r2SCAN predicts that La2Ni3Sb4 in P-4m2 has a 5d-projected electron count per La site in the occupied bands of 2.3, a La 5d-band center vs. E_F (occupied states) of -2.52 eV, a 4f-projected electron count per La site in the occupied bands of 0.2, a La 4f-band center vs. E_F (occupied states) of -1.69 eV, a 3d-projected electron count per Ni site in the occupied bands of 9.0 and a Ni 3d-band center vs. E_F (occupied states) of -1.93 eV.
vdW-DF2 gives LaCu2Al in R-3m a DOS within ~0.2 eV of E_F of 0.817 states/eV per atom, an average v_F of 3.687 10⁵ m/s, a Hill-averaged shear modulus G_H of 27.59 GPa, a Young's modulus (Voigt–Reuss–Hill average) of 72.95 GPa, an elastic stiffness constant C11 of 121.5 GPa and an elastic stiffness constant C12 of 46.60 GPa.
r2SCAN+rVV10 with HSE06 band edges gives a tetragonal Sr2TiO4(001)/trigonal CaMg2Sb2(0001) stack a valence band offset (Sr2TiO4 relative to CaMg2Sb2) of -3.54 eV and a conduction band offset (Sr2TiO4 relative to CaMg2Sb2) of -1.18 eV.
r2SCAN gives ScSi(010)/Si(001) interface with interstitial Cl (incorporated dose: 1.69x10^14 at/cm2) (remark: another sort of site lies lower; the Fermi level reaches a band edge; a lone dopant may differ; an idealized interface; this method failed its lab check) a change in electron barrier height upon doping of 0.02 eV.
PBEsol+D3(BJ) predicts that CH4 in I-43m has a lowest optical-branch frequency at the BZ center (negative for an imaginary mode) of 153.6 cm^-1.
MACE-MPA-0 (machine-learned potential) predicts that GaScIn2N4 in Cm (+1% biaxial strain in the (100) plane) has an average volume per atom of 12.0 Å^3/atom.
r2SCAN gives monoclinic BaCO3 in P21/m (remark: without LO-TO splitting) a highest-frequency Γ mode without LO–TO splitting of 1441 cm^-1. In the lab, BaCO3 (Pnma) shows a highest zone-centre phonon of 1520 cm⁻¹ (unpolarised Raman).
r2SCAN predicts that GdCu3(OH)6Cl3 in P-3m1 has an average electron effective mass of 22.00 m_e.
r2SCAN predicts that Rb2CrAgH6 in P-3m1 has a distance to the convex hull of 47 meV/atom, an E_coh per atom of 2.34 eV atom⁻¹ and a ρ_calc of 3.39 g/cm3.
r2SCAN gives ZnCrTeO6 in P-31c a Cr-site μ_spin magnitude (incl. SOC) of 1.67 Bohr magnetons and a net spin moment with SOC of 2.00 μB per formula unit.
r2SCAN+rVV10 predicts that CrTeS4 in P2/m has a square root of the a-axis mean-square displacement of S at 298 K of 0.093 Å, a u_rms(S) along b at 298 K of 0.086 Å and a S c-axis RMS displacement at 298 K of 0.101 Å.
r2SCAN with spin–orbit coupling gives Na2CdSn in P63/mmc (remark: The undoped crystal's own electrons and holes change the coefficient by 10 μV/K or more up to 10²⁰ per cm³ at 300 K, up to 10²⁰ at 600 K and up to 10²⁰ at 900 K, and the second set's often at heavier doping and lower temperature too. Those values, of which some even have their sign reversed, hang on the overlap, and on giving electrons and holes the same relaxation time. r2SCAN can close a real gap) a ratio of a-axis electrical conductivity to relaxation time at 300 K without doping of 25 ×10¹⁸ per Ω m s, a ratio of a-axis electrical conductivity to relaxation time at 600 K without doping of 28 ×10¹⁸ per Ω m s, a ratio of a-axis electrical conductivity to relaxation time at 900 K without doping of 32 ×10¹⁸ per Ω m s, an undoped electrical conductivity over relaxation time along the c axis at 300 K of 6.4 ×10¹⁸ per Ω m s, an undoped electrical conductivity over relaxation time along the c axis at 600 K of 7.6 ×10¹⁸ per Ω m s and an undoped electrical conductivity over relaxation time along the c axis at 900 K of 9.3 ×10¹⁸ per Ω m s.
r2SCAN shifted to the HSE06 gap predicts that FeV2Se4 in Cm has a calculated optical absorption onset relative to E_g of 0.27 eV, a direct absorption onset at α = 10 μm⁻¹ of 0.94 eV, a direct-transition absorption coefficient α(589 nm) of 31 per μm and a limiting efficiency of a 0.5-micrometre-thick solar cell based on the direct absorption spectrum of 12.8 %.
HSE06 predicts that vivianite-type Ni3(PO4)2·8H2O has a calculated E_g^dir of 5.64 eV.
HSE06 gives GaPuO4(OH)2 in P-1 a calculated E_g^dir of 2.88 eV.
HSE06 predicts that Sn6SSe4Te in P3m1 (remark: doubtful: it includes the strain energy of another functional's geometry) has a formation energy per atom of -0.36 eV atom⁻¹.
HSE06 with spin–orbit coupling predicts that hole transport in SrGa2Te4 in I422 has a thermoelectric power (TEP) at 900 K with doping of 1e+18 per cubic centimetre of 322 uV/K, a thermoelectric power (TEP) at 900 K with doping of 1e+19 per cubic centimetre of 406 uV/K, a thermoelectric power (TEP) at 900 K with doping of 1e+20 per cubic centimetre of 229 uV/K and a thermoelectric power (TEP) at 900 K with doping of 1e+21 per cubic centimetre of 105 uV/K.
r2SCAN+rVV10 gives a cubic TaN(100)/hexagonal Zr2N2S(0001) junction (remark: this method failed a lab check: work of separation) a work of separation of 2.36 J/m².
r2SCAN+rVV10 with HSE06 band edges predicts that a hexagonal AlN(10-10)/cubic CaTe(100) stack has a valence band offset (AlN relative to CaTe) of -1.66 eV and a conduction band offset (AlN relative to CaTe) of 1.96 eV.
r2SCAN predicts that Mg8Rh2Zn in C2/m has a mean Mg Bader volume of 7.5 Å3, a mean Rh Bader volume of 49.4 Å3 and a mean Zn Bader volume of 41.7 Å3.
r2SCAN gives Ba2NbMoO6 in Fm-3m a G of 100 GPa and a Young modulus of 252 GPa.
r2SCAN predicts that ordered YAs0.75P0.25 in Pm-3m (remark: without LO-TO splitting) has a highest-frequency Γ mode without LO–TO splitting of 231 cm^-1.
r2SCAN gives YNiAl3 in Pnma an EFG V_zz (Y) of 4.68 ×10²¹ V/m², a η_Q(Y) of 0.85, an EFG V_zz (Ni) of 2.36 ×10²¹ V/m², a η_Q(Ni) of 0.04, a Ni quadrupolar coupling magnitude of 9.25 MHz and a frequency of the uppermost Ni NQR line of 4.63 MHz.
r2SCAN+rVV10 predicts that ML ZrSe2 contacted by Co(10-10) has an unrelaxed interfacial cleavage energy of 1.393 J/m², a height of the monolayer above the substrate surface of 1.881 Å, a contact work function of 4.795 eV and a change in vacuum level upon adsorption of the 2D material of 0.164 eV.